Calculated properties

formula; space group; system; measured; functional; bulk modulus [GPa]
antifluorite potassium selenide; -; P = 3 GPa; -; DFT (PBEsol); 30
C3Si2Ti; P3m1, trigonal; -; -; PET-OMat-S (machine-learned potential); 183
PtRuW2; Pmm2, orthorhombic; -; -; DFT (PBEsol); 328
NaPPt2; P4/nmm, tetragonal; -; -; DFT (r2SCAN); 54
Cd3HgSSeTe2; P3m1, trigonal; (1,1) superlattice; -; Stillinger-Weber (force field); 48
lime (calcium oxide); -; -; bulk modulus 114 GPa (rocksalt, adiabatic); PET-OMAD-S (machine-learned potential); 110
Ba3Bi2O7; I4/mmm; -; -; DFT (r2SCAN); 104
AlGa2NP2; Imm2, orthorhombic; -; -; SevenNet-l3i5 (machine-learned potential); 87
AlB2-type MgB2; P6/mmm; -; bulk modulus 142.5 GPa (ceramic, resonant ultrasound spectroscopy); DFT (PBEsol); 153
antifluorite lithium sulfide; -; P = 10 GPa; Li2S (Fm-3m) at ambient pressure: bulk modulus 52 GPa; PET-OMAD-S (machine-learned potential); 86
BMg3Pb; Pm-3m, cubic; -; -; DFT (PBEsol); 54
C2PtRb2; P-3m1, trigonal; -; -; DFT (PBEsol); 40